Calculated properties

We ran DFT-r2SCAN on TiPd9Al2 (space group P4/mmm) and found that its DOS at the Fermi level is 0.60 per eV per atom.
We ran DFT-r2SCAN on a (0001) slab of Mg₂ScCr₃S₈ (space group R3̄m) (top layer a half layer of Sc, then Mg, from the bulk band edges) and found that its surface ionisation energy is 5.48 eV.
When ErAgTe₂ (space group P4̄2₁m) is calculated with r2SCAN and r2SCAN+rVV10, the largest component of the Pockels tensor is 1.17 pm/V, the max. electro-optic FOM (n³r) is 35.5 pm/V and the largest electro-optic n³r normalised to the permittivity along the field is 1.97 pm/V.
When Ca₂InGa (space group P4/mmm) is calculated with DFT-r2SCAN, the Re εr at 633 nm wavelength is -11 and the imaginary relative permittivity (2nk) at 633 nm is 11.
When holes in Sr₂SeS (space group R3̄m) is calculated with r2SCAN with spin–orbit coupling, the maximum power factor per unit relaxation time (PF/τ) at 300 K is 6.1 ×10¹⁰ W/(m K² s), the maximum power factor per unit relaxation time (PF/τ) at 600 K is 19 ×10¹⁰ W/(m K² s) and the maximum power factor per unit relaxation time (PF/τ) at 900 K is 37 ×10¹⁰ W/(m K² s).
When YbPd₂ (space group Fd3̄m) is calculated with DFT (LDA), the electronic DOS in a window of about ±0.2 eV centered on the Fermi energy is 0.633 states/eV per atom.
We ran DFT-r2SCAN on Ca₅MgPd₆ (space group Immm) and found that its plasma frequency ωp is 4.57 eV, its r.m.s. Fermi speed is 6.92 ×10⁵ m/s, its ρ0λ product is 17.4 ×10⁻¹⁶ Ω m², its lowest free-carrier plasma energy is 4.45 eV, its maximum plasma energy ħω_p is 4.64 eV and its resistivity–mean free path product along the best axis is 17.1 ×10⁻¹⁶ Ω m².
We ran r2SCAN+U on alpha-PbNi(SeO₃)₂ and found that its formation energy relative to the convex hull is 0.0 meV per atom, its mass density is 6.27 g/cm3 and its formation energy per atom including spin-orbit coupling is -1.119 eV/atom. In the lab, PbNi(SeO3)2 (α, orthorhombic) shows a density of 6.337 g/cm³ (single crystal, calculated from X-ray cell).
We ran DFT (LDA) on HgTe (space group Pnma) and found that its V/N is 30.7 Å3/atom. When HgTe (F-43m) is measured, the volume is 33.50 Å³/atom (diffraction).
We ran HISS+SOC on Rb₂Na₂HfS₄ (space group C222) and found that its calculated lowest direct band-gap energy E_dir is 4.319 eV and its hole effective mass (harmonic mean over directions) is 1.780 m0.
We ran r2SCAN with spin–orbit coupling on holes in alpha-bismuth sesquioxide (space group P2₁/c) and found that its Seebeck coefficient (1e+18 cm⁻³ doping, 600 K) is 694 μV/K, its Seebeck coefficient (1e+19 cm⁻³ doping, 600 K) is 496 μV/K, its Seebeck coefficient (1e+20 cm⁻³ doping, 600 K) is 303 μV/K and its Seebeck coefficient (1e+21 cm⁻³ doping, 600 K) is 140 μV/K.
When M'-type yttrium orthotantalate is calculated with DFT-r2SCAN, the thermal expansion coefficient along the a axis at 300 K is 4.1 10⁻⁶/K, the coefficient of linear thermal expansion (CLTE) parallel to b at 300 K is 15.4 10⁻⁶/K and the linear thermal expansion coefficient along the c axis at 300 K is 4.3 10⁻⁶/K. Experiment gives YTaO4 (C2/c) a linear thermal expansion coefficient of 10 10⁻⁶/K (polycrystal, 298 to 1673 K, push-rod dilatometry).
When LaZnGa₂ (space group Cmcm) is calculated with DFT-r2SCAN, the unscreened Drude ħω_p is 4.24 eV, the lowest principal unscreened plasma frequency is 3.55 eV, the energy of the lowest-lying plasmon is 13.14 eV, the quasi-static Q_LSPR (−ε1/ε2) at 633 nm is 0.07, the solar absorptivity of the opaque material is 38 % and the visible light transmittance of a 10 nm film is 16 %.
We ran DFT-r2SCAN on a (101) slab of NbNi₂Zn₃ (space group P4/mmm) (slab thickness = 10.9 Å) and found that its average distance from each atom to its closest neighbor is 2.488 Å, its slab thickness between the outermost nuclei is 9.844 Å and its minimum interatomic distance is 2.361 Å.
When HfCo6Ga5 (space group Cmmm) is calculated with DFT-r2SCAN, the abs(m_spin) on Co (SOC) is 0.88 μ_B.
We ran DFT-r2SCAN on Pr3TaO7 (space group Cmcm) and found that its V/N is 14.7 Å3/atom.